1. monoclinic SbGaSe₂Te in #8: HSE06+D3(BJ) (remark: doubtful: it relaxed to a cell whose proportions differ from the given one's by over 8%) volume 24.7 Å³/atom
2. hexagonal V₄SiC₂S in #187: HSE06 volume 10.9 Å³/atom
3. tetragonal Mg₄CuGa in #97, (100) biaxial strain, ε = +3%: GGA-PBEsol volume 19.1 Å³/atom
4. orthorhombic BaLaNb₂O₇ in #74: r²SCAN volume 14.3 Å³/atom
5. orthorhombic Nb₂CoSi₂ in #71: MS-PBEl volume 14.0 Å³/atom
6. B19 VPt in #51, +1.2% strain applied along the [100] axis: r²SCAN volume 14.1 Å³/atom; vs expt.: unstrained VPt (P4/mmm): volume = 14.08 Å³/atom (diffraction)
7. rhombohedral PtF₃ in #167: MACE-MPA-0 (machine-learned potential) (remark: doubtful: it relaxed to a cell whose proportions differ from the given one's by over 8%) volume 15.1 Å³/atom
8. tetragonal Zr₄Fe₃Ru in #123: r²SCAN volume 16.5 Å³/atom
9. monoclinic Na₃LaBi₂S₆ in #12: r²SCAN volume 24.4 Å³/atom
10. orthorhombic MgGeN₂ in #33: r²SCAN+rVV10 volume 11.7 Å³/atom
11. 2H-Si: r²SCAN volume 20.1 Å³/atom; vs expt.: Si (Fd-3m): volume = 20.02 Å³/atom (diffraction)
12. InAlP2 in I-42d: rVV10 volume 23.6 Å³/atom